Simulation summary

Cu<sub>3</sub>POSe<sub>3</sub> [Cm, No. 8] by DFT-r2SCAN (remark: signs depend on the cell's orientation) -> EO coefficient r33 0.78 pm/V, EO coefficient r21 0.60 pm/V, EO coefficient r51 -0.58 pm/V, EO coefficient r62 -0.51 pm/V
Fe2CoPd [Cmmm], +1.5% biaxial strain in the (001) plane, other dimensions held by PET-OMat-S (machine-learned potential) -> energy difference ΔE with respect to the unstrained lattice 6.695 meV per atom, mean in-plane stress σ<sub>∥</sub> (positive = tensile) 5.407 GPa
V<sub>12</sub>Sn<sub>3</sub>P [Pmmm, No. 47] by DFT-r2SCAN -> avg. Bader charge (V) 0.44 e, avg. Bader charge (Sn) -1.24 e, avg. Bader charge (P) -1.60 e
BaV<sub>2</sub>O<sub>6</sub>·H<sub>2</sub>O [P2<sub>1</sub>2<sub>1</sub>2<sub>1</sub>, No. 19], at the r2SCAN geometry by CAM-B3LYP -> calculated direct band gap 7.96 eV
KMgP [P4/nmm, No. 129] by DFT-r2SCAN -> specific heat at constant volume at 298 K 0.729 J g⁻¹ K⁻¹
ScFe<sub>5</sub>Al<sub>7</sub> [Imm2, No. 44] by DFT-r2SCAN -> magnetic polarization J 0.65 T, degree of spin polarisation at the Fermi energy -17 %
Ti<sub>65</sub>Al<sub>17</sub>P<sub>18</sub> metallic glass (at.%) by DFT-r2SCAN (remark: a learned potential made the glass) -> resistivity ρ at 300 K (Kubo-Greenwood) 210 micro-ohm cm
Nb<sub>4</sub>AlC<sub>2</sub> [P6<sub>3</sub>/mmc, No. 194] by DFT-PBEsol -> calculated band gap 0.0 eV
L1₁-ordered PtCu (02-21) surface by DFT-r2SCAN -> work function φ 5.2 eV
Bi<sub>24</sub>V<sub>2</sub>O<sub>41</sub> [P222, No. 16], vanadium-site Mn (Mn<sub>V</sub>) by the study of a defect (r2SCAN, against HSE06's band edges) -> mid-gap defect formation energy in the most favourable chemical-potential limit 0.26 eV
BaMn<sub>3</sub>(CO<sub>3</sub>)<sub>4</sub> [R32, No. 155] by r2SCAN+U -> ρ 3.80 g cm⁻³
Mn<sub>3</sub>SbTe<sub>3</sub> [P6<sub>3</sub>/m, No. 176], for T = 300 K by r2SCAN+rVV10 -> median speed of heat-carrying phonons along the lowest-κ direction 1.1 km/s, median τ of heat-carrying phonons along the direction of lowest κ 16 ps
Sr4MgRe2O12 [R-3m] by r2SCAN + spin-orbit coupling -> SOC-induced valence-band spin splitting 0.00 meV, valence-band spin-splitting strength α<sub>v</sub> 0.00 eV Å, conduction-band spin splitting 0.00 meV, conduction-band spin-splitting coefficient α 0.00 eV Å
HgSb<sub>2</sub>O<sub>6</sub> [P-31m, No. 162] by DFT-r2SCAN -> shear modulus G 34 GPa, Young's modulus 94 GPa
Na₂UBr₆ [P-3m1, no. 164] by r2SCAN+U -> enthalpy of formation -1.7 eV per atom
In<sub>6</sub>P<sub>2</sub>AsSb<sub>3</sub> [P3m1, No. 156] by DFT-r2SCAN -> min. optical phonon freq. at Γ (imag. as negative) 25.17 cm⁻¹
diamond-cubic Ge, Ga at a substitutional site paired with S at a substitutional site (GaGe–SGe) by DFT-r2SCAN -> lowest energy found relative to the nearest-neighbour configuration for defects 4.01 Å apart in charge state +1 0.54 eV, lowest energy found relative to the nearest-neighbour configuration for defects 4.71 Å apart in charge state +1 0.64 eV, lowest energy found relative to the nearest-neighbour configuration for defects 5.68 Å apart in charge state +1 0.68 eV
LaRu<sub>12</sub>B<sub>6</sub> [R-3m, No. 166] by DFT-PBEsol -> enthalpy of formation -0.2 eV per atom
CuMn<sub>2</sub>(PO<sub>4</sub>)<sub>3</sub> [P-1, No. 2] by r2SCAN+U -> average volume per atom 12 A^3/atom
sulvanite-type Cu<sub>3</sub>TaTe<sub>4</sub>, Te-site F (FTe) by r2SCAN+rVV10 with HSE06 band edges (remark: further charges may be stable) -> E(+1/−1) - E<sub>VBM</sub> 1.45 eV, E<sub>CBM</sub> - E(+1/−1) 0.27 eV
stannite Cu<sub>2</sub>CdSnSe<sub>4</sub>, p-type transport by r2SCAN + spin-orbit coupling (remark: The undoped crystal's own electrons and holes change the coefficient by 10 μV/K or more up to 10¹⁹ per cm³ at 300 K, up to 10²⁰ at 600 K and up to 10²⁰ at 900 K, and the second set's often at heavier doping and lower temperature too. Those values, of which some even have their sign reversed, hang on the gap, and on giving electrons and holes the same relaxation time. r2SCAN can close a real gap) -> maximum PF/τ at 300 K 13 ×10¹⁰ W/(m K² s), maximum PF/τ at 600 K 38 ×10¹⁰ W/(m K² s), maximum PF/τ at 900 K 63 ×10¹⁰ W/(m K² s)
Mg<sub>2</sub>CdZnSe<sub>4</sub> [I-42m, No. 121], conduction-band electrons by HSE06 + spin-orbit coupling -> Seebeck coefficient S at T = 600 K and doping concentration 1e+18 cm⁻³ -359 μV/K, Seebeck coefficient S at T = 600 K and doping concentration 1e+19 cm⁻³ -174 μV/K, Seebeck coefficient S at T = 600 K and doping concentration 1e+20 cm⁻³ -53 μV/K
Ca<sub>3</sub>PbCl<sub>8</sub> [R-3m, No. 166] by DFT-HSE06 -> calculated band gap 5.2 eV
Ni<sub>2</sub>ScSbO<sub>6</sub> [R3, No. 146] by DFT-HSE06 -> magnitude of the largest Ni magnetic moment within atomic spheres 1.70 μ_B; vs observed: ordered moment 1.87 μB (for Ni, in a helical model with equal moments, at 1.7 K, by neutron diffraction, on a powder)
α-Pt<sub>2</sub>Si(112)/tetragonal ZnSiAs<sub>2</sub>(101) interface by r2SCAN+rVV10 (remark: this method failed a lab check: work of separation) -> work of separation W<sub>sep</sub> 1.55 J m-2
HfGa2 [I41/amd], neutral Hf vacancy, Hf-rich by DFT-r2SCAN -> formation energy without structural relaxation 2.53 eV
C<sub>13</sub>H<sub>22</sub>N<sub>2</sub>O [P-1, No. 2] by r2SCAN+rVV10 -> shear modulus G 7.2 GPa, Young's modulus 18.0 GPa, Poisson's ratio 0.25, ρ 1.28 g cm⁻³, bulk modulus −V(∂P/∂V) 11.4 GPa, A^U 1.4
TaTe<sub>2</sub> (001) surface [C2/m, No. 12], outermost layer 2 Te, subsurface Ta by r2SCAN+rVV10 -> surface energy σ 0.2 J m-2
Sc<sub>2</sub>MoO<sub>6</sub> [P4<sub>2</sub>/mnm, No. 136] by DFT-r2SCAN -> ε<sub>s</sub> 52
ZrSnTe [P4/nmm, No. 129], p-type transport by r2SCAN + spin-orbit coupling (remark: The undoped crystal's own electrons and holes change the coefficient by 10 μV/K or more up to 10²⁰ per cm³ at 300 K, up to 10²¹ at 600 K and up to 10²¹ at 900 K, and the second set's often at heavier doping and lower temperature too. Those values hang on the overlap, and on giving electrons and holes the same relaxation time. r2SCAN can close a real gap. HSE06 gives these bands no gap) -> maximum PF/τ at 300 K 34 ×10¹⁰ W/(m K² s), maximum PF/τ at 900 K 39 ×10¹⁰ W/(m K² s)
MgGaAlTe<sub>3</sub>Se [P1, No. 1] by r2SCAN+rVV10 and r2SCAN (remark: signs depend on the cell's orientation) -> piezoelectric polarisation per unit strain, e<sub>11</sub> 0.01 C m⁻², piezoelectric polarisation per unit strain, e<sub>12</sub> 0.01 C m⁻², piezoelectric polarisation per unit strain, e<sub>13</sub> 0.03 C m⁻², piezoelectric polarisation per unit strain, e<sub>14</sub> 0.09 C m⁻², piezoelectric polarisation per unit strain, e<sub>15</sub> 0.00 C m⁻², piezoelectric polarisation per unit strain, e<sub>16</sub> -0.01 C m⁻²
PbVAsO<sub>6</sub> [P312, No. 149] by r2SCAN+rVV10 -> orientationally averaged effective hole mass (harmonic average) 0.595 m₀